DFT results

barite-type KBF₄ (100) surface, 4.3 Å slab; r2SCAN+rVV10; surface EA 0.79 eV
Sc2Hf3N6 (space group C2/m); r2SCAN meta-GGA; ρ 8.54 g/cm³; ΔE vs. competing phases 54 meV atom⁻¹; cohesive energy 7.02 eV atom⁻¹
R-3m RbLaO₂(0001) with a Fm-3m CaF₂(111) overlayer; r2SCAN+rVV10; W_sep 0.173 J m-2; shortest interfacial contact distance 3.21 Å; interface dipole barrier 0.102 eV
Mg2Sn2Bi (space group P21/m); r2SCAN+rVV10; density of states at the Fermi level 0.39 per eV per atom
LaBi2O4Cl (space group P21/c); HSE06 hybrid DFT; calculated electronic band gap 3.46 eV [experiment: band gap 2.79 eV (powder, optical absorption edge)]
WMo2Pt (space group Ama2); DFT (PBEsol); lowest zone-center optical phonon frequency (negative if imaginary) 91.48 cm-1
Ti2Cu3Al3 (space group Pmmm); r2SCAN meta-GGA; unscreened Drude ħω_p 3.44 eV; lowest bare plasma energy over all polarisations 2.89 eV; lowest plasmon frequency 16.48 eV; solar absorptance at zero transmittance 44 %; fraction of daylight transmitted by a 10-nm-thick film 32 %; bandwidth of hyperbolic dispersion 0.00 eV
monoclinic C₁₂H₁₀CdN₂O₈ (space group P2/c), N vacancy, reservoirs: phases into which the host would decompose; r2SCAN+rVV10 with HSE06 band edges (remark: Its formation energy is below zero at every Fermi level, so either the crystal takes up this defect in bulk, or a competing phase that would limit it isn't listed); formation energy with the Fermi level at midgap -0.29 eV
tetragonal NaCa₂PuF₈ (space group I4/mmm); r2SCAN meta-GGA; volume per atom 13.9 Å³ per atom
rhombohedral ordered Mg₀.₅Cd₀.₅S (space group R-3m); r2SCAN meta-GGA; calculated electronic band gap 1.96 eV
rhombohedral Cs₃Tl₃HgBr₈ (space group R-3m); r2SCAN+rVV10; zz component of the Cs electric-field-gradient tensor in its principal axis system 5.96 ×10²¹ V/m²; electric field gradient asymmetry η at the cesium nucleus 0.64; Cs quadrupolar coupling magnitude 0.495 MHz; position of the highest-frequency peak in the cesium NQR spectrum 0.101 MHz; zz component of the Tl electric-field-gradient tensor in its principal axis system -6.34 ×10²¹ V/m²; electric field gradient asymmetry η at the thallium nucleus 0.74
monoclinic CsMo₂O₂(PO₄)(P₂O₇) (space group P2/c); r2SCAN+U; shear modulus G 17.9 GPa; Young's modulus of elasticity 43.6 GPa; ν 0.22; ρ 3.61 g/cm³; bulk modulus 16.0 GPa; universal anisotropy index (5G_V/G_R + K_V/K_R − 6) 8.4